In the lab, unstrained BAs (F-43m) shows a volume of 13.63 Å³/atom (diffraction). cubic boron monoarsenide (F$\bar{4}$3m) (biaxially strained by +2% in the (001) plane) was studied in GFN1-xTB (tight binding), where its mean atomic volume equals 13.4 Å3/atom.

TcTe$_2$Cl$_{12}$ (R$\bar{3}$m) was studied in r²SCAN+rVV10, where its mean atomic volume equals 40.5 Å3/atom.

Within PBEsol, TaWRuC (P-6m2) is found to have an average DOS within approximately ±0.2 eV of the Fermi level of 0.545 states/eV per atom, a G$_H$ of 134.9 GPa, a Young's modulus (Voigt–Reuss–Hill average) of 352.5 GPa, a C$_{11}$ of 504.9 GPa, a C$_{12}$ of 187.0 GPa and a C$_{13}$ of 199.6 GPa.

Within HSE06, SrRbCl3 (R-3) is found to have a calculated VBM–CBM gap of 6.64 eV.

Within PBE, YSc$_2$SbO$_4$ (P4/mmm) is found to have a calculated VBM–CBM gap of 0.00 eV.

Within r2SCAN, Cr2Ti2CN3 (R-3m) is found to have a calculated VBM–CBM gap of 0.00 eV.

NiAgRu$_2$ (P4/mmm) was studied in PET-OMat-S (machine-learned potential), where its frequency of the lowest Γ-point optical mode (negative values denote imaginary frequencies) equals 66.89 cm-1.

Li$_8$HfO$_6$ (R$\bar{3}$) was studied in r2SCAN, where its hole effective mass in the heaviest direction equals 3.94 m_0, its vertical energy spacing from the valence band edge to the next band below equals 0.05 eV, its minimum interband spacing to the next-higher band over near-edge electron states equals 0.14 eV and its minimum energy spacing between the highest and second-highest valence bands near the band edge equals 0.00 eV.